{"formula": "C4 Si1 Ta1 Zr2", "sg": "P3m1, no. 156", "case": "Ga(Si), 1 in 4", "xc": "r²SCAN+SOC", "electronic DOS in a window of about ±0.4 eV centered on the Fermi energy [states/eV per atom]": 0.284}
{"formula": "HfSnO₃ (hafnium tin oxide)", "sg": "Amm2, no. 38", "xc": "HSE", "calculated E_gap [eV]": 2.89}
{"formula": "Hg₂In₂Te (mercury indium telluride)", "sg": "R-3m, no. 166", "case": "(01-18) slab", "xc": "r²SCAN+rVV10", "workfunction [eV]": 4.02}
{"formula": "Zr2Ru5AlB2", "sg": "P4/mbm", "xc": "r²SCAN", "bulk resistivity times mean free path along the axis where the product is largest [×10⁻¹⁶ Ω m²]": 23.4}
{"formula": "Ba2Cu2PaS5", "sg": "C2/m", "xc": "r²SCAN", "E_form [eV per atom]": -1.73}
{"formula": "ordered Ga₀.₈Al₀.₂Sb", "sg": "Imm2, no. 44", "case": "+2.25% shear strain between [001] and [010]", "xc": "MACE-MPA-0 (machine-learned potential)", "frequency of the lowest Γ-point optical mode (negative values denote imaginary frequencies) [cm-1]": 46.01}
{"formula": "Sb3 Te1 Y4", "sg": "Pmmm, no. 47", "xc": "r²SCAN", "ħω_p,a [eV]": 3.5, "Drude plasma frequency along b [eV]": 3.5, "c-axis plasma frequency [eV]": 3.4}
{"formula": "y-Y₂Si₂O₇", "case": "Zr(Y)", "xc": "r²SCAN with HSE06 band edges", "remark": "further charges may be stable", "PL band width W(300 K) for hole capture by the 0 state [eV]": 0.71}
{"formula": "In2 Si1 Te1", "sg": "I-42d, no. 122", "xc": "HSE", "calculated E_gap [eV]": 1.10}
{"formula": "Cu2 Mg1 Se3 Si1 Te1", "sg": "Cm, no. 8", "case": "V(Si)", "xc": "r²SCAN with HSE06 band edges", "N_unpaired (q = +2)": 0.00, "N_unpaired (q = 0)": 0.00, "N_unpaired (q = -1)": 1, "N_unpaired (q = -2)": 2, "N_unpaired (q = -3)": 1}
{"formula": "Mg14MnVO16", "sg": "P4/mmm", "xc": "HSE", "largest sphere-integrated Mn moment magnitude [Bohr magnetons]": 4.16, "largest sphere-integrated V moment magnitude [Bohr magnetons]": 2.20}
{"formula": "CsCuS (cesium copper sulfide)", "sg": "P6₃/mmc, no. 194", "xc": "r²SCAN", "calculated E_gap [eV]": 0.58}
{"formula": "ordered BeSe₀.₅S₀.₅", "sg": "P-4m2, no. 115", "case": "at 600 K", "xc": "r²SCAN", "frequency below which phonons contribute 50% of κ_L [cm-1]": 93, "frequency below which phonons contribute 90% of κ_L [cm-1]": 208}
{"formula": "Pnma IrGe(001) on C2/c GdNbO4(010)", "xc": "r²SCAN+rVV10", "shortest nearest-neighbor distance across the interface [Å]": 1.93, "interface dipole [eV]": 0.77}
{"formula": "ScCuO₂ (scandium copper oxide)", "sg": "C2/m, no. 12", "xc": "GGA-PBEsol", "remark": "doubtful: it relaxed to a cell whose proportions differ from the given one's by over 8%", "κ_l,avg (300 K) [W/m-K]": 17.05, "phonon thermal conductivity perpendicular to the c-axis at room temperature [W/m-K]": 15.64, "c-axis lattice thermal conductivity at room temperature [W/m-K]": 19.86, "directionally averaged lattice thermal conductivity at room temperature without isotope scattering [W/m-K]": 17.28}
{"formula": "Cl6 Hf1 Te4", "sg": "P-1, no. 2", "xc": "r²SCAN+rVV10", "normalized first moment of the occupied Cl 3p projected density of states about the VBM [eV]": -2.13}
{"formula": "Ta₄CoP (tantalum cobalt phosphide)", "sg": "I422, no. 97", "xc": "r²SCAN", "imaginary part of the interband dielectric function at 0.5 eV": 56, "imaginary part of the interband dielectric function at 0.75 eV": 52, "imaginary part of the interband dielectric function at 1 eV": 55, "imaginary part of the interband dielectric function at 1.25 eV": 35, "imaginary part of the interband dielectric function at 1.5 eV": 33, "imaginary part of the interband dielectric function at 2 eV": 23}
{"formula": "ordered Sn₀.₅Ge₀.₅O", "sg": "P4/nmm, no. 129", "case": "-1% uniaxial strain along [100]", "xc": "rev-vdW-DF2", "frequency of the lowest Γ-point optical mode (negative values denote imaginary frequencies) [cm-1]": -26.69}
{"formula": "CrO (chromium oxide)", "sg": "Cccm, no. 66", "xc": "r²SCAN+U shifted to the HSE06 gap", "refractive index in the long-wavelength limit": 2.35, "clamped-ion dielectric permittivity ε(∞)": 5.54, "index of refraction at 589 nm": 2.50, "long-wavelength refractive-index anisotropy": 0.200, "birefringence Δn at 589 nm": 0.285, "Abbe number": 11}
{"formula": "intermetallic ScV₂Pd₉", "sg": "P4/mmm, no. 123", "xc": "r²SCAN", "principal EFG component V_zz at the Sc site [×10²¹ V/m²]": 0.31, "EFG asymmetry parameter η at the Sc site": 0.00, "magnitude of C_Q(Sc) [MHz]": 1.67, "highest nuclear quadrupole resonance frequency of scandium [MHz]": 0.359, "principal EFG component V_zz at the V site [×10²¹ V/m²]": -1.86, "EFG asymmetry parameter η at the V site": 0.00}
{"formula": "MgIrB (magnesium iridium boride)", "sg": "P6₂22, no. 180", "case": "(10-10) slab", "xc": "r²SCAN", "ΔE_ads(CO) at the r²SCAN level [eV]": -2.261}
{"formula": "ordered Mg₁.₅Zn₀.₅Ag", "sg": "Cmmm, no. 65", "xc": "r²SCAN", "calculated E_gap [eV]": 0.00}
{"formula": "intermetallic CaAu₄Bi", "sg": "F-43m, no. 216", "xc": "r²SCAN", "stiffness coefficient c11 [GPa]": 129, "stiffness coefficient c12 [GPa]": 86.5, "stiffness coefficient c44 [GPa]": 30.5}
{"formula": "ordered Mg₀.₂₅Zn₀.₇₅O", "sg": "Cm, no. 8", "xc": "GW (G₀W₀@r²SCAN)", "calculated E_gap [eV]": 3.66, "experiment": "Mg0.25Zn0.75O (alloy, P63mc): band gap = 3.83 eV (film, optical absorption)"}
{"formula": "C4 Si1 Ta2 Zr1", "sg": "P3m1, no. 156", "xc": "r²SCAN", "bulk modulus K [GPa]": 187}
{"formula": "cubic TiN (100) on rhombohedral KPrTe₂ (10-14)", "xc": "r²SCAN+rVV10", "shortest nearest-neighbor distance across the interface [Å]": 2.81, "interface dipole [eV]": -0.523}
{"formula": "film of chalcopyrite CuInTe₂ (001) on chalcopyrite ZnSnSb₂ (100), fit 2", "xc": "r²SCAN+rVV10 with dielectric-dependent hybrid r²SCAN band edges", "remark": "not checked against measurements", "valence band step from ZnSnSb₂ to CuInTe₂ [eV]": -0.07, "conduction band step from ZnSnSb₂ to CuInTe₂ [eV]": 0.39}
{"formula": "beta-Hf₂O(PO₄)₂ (100) surface", "xc": "r²SCAN", "surface ionization energy [eV]": 7.79}
{"formula": "ordered Hf₀.₅Zr₀.₅O₂", "sg": "Pc, no. 7", "case": "W(Hf)-Y(Zr) complex, an ordered alloy", "xc": "HSE", "remark": "shallow levels aren't counted", "highest stable charge state q_max [e]": 1}
{"formula": "AlGaN₂ (10-10) with a ScCu overlayer", "xc": "r²SCAN with HSE06 band edges", "remark": "this method failed its lab check", "E_c − E_F at the interface [eV]": 1.11, "E_F − E_v at the interface [eV]": 3.08}
{"formula": "Mg2TiRh4Ge", "sg": "P4/mmm", "xc": "r²SCAN", "ω_p [eV]": 3.75, "root-mean-square Fermi velocity [×10⁵ m/s]": 5.55, "ρλ [×10⁻¹⁶ Ω m²]": 21.1, "plasma frequency along the direction where it is lowest [eV]": 3.36, "maximum Drude plasma frequency [eV]": 4.41, "ρλ along the most favorable axis [×10⁻¹⁶ Ω m²]": 15.1}
{"formula": "Cs₂MnRhS₄ (cesium manganese rhodium sulfide)", "sg": "C2/c, no. 15", "xc": "r²SCAN+rVV10 shifted to the HSE06 gap", "refractive index in the long-wavelength limit": 2.86, "clamped-ion dielectric permittivity ε(∞)": 8.17, "index of refraction at 589 nm": 2.17, "long-wavelength refractive-index anisotropy": 0.704, "birefringence Δn at 589 nm": 1.116, "optical absorption edge at 1 μm⁻¹ (direct transitions only) [eV]": 0.91}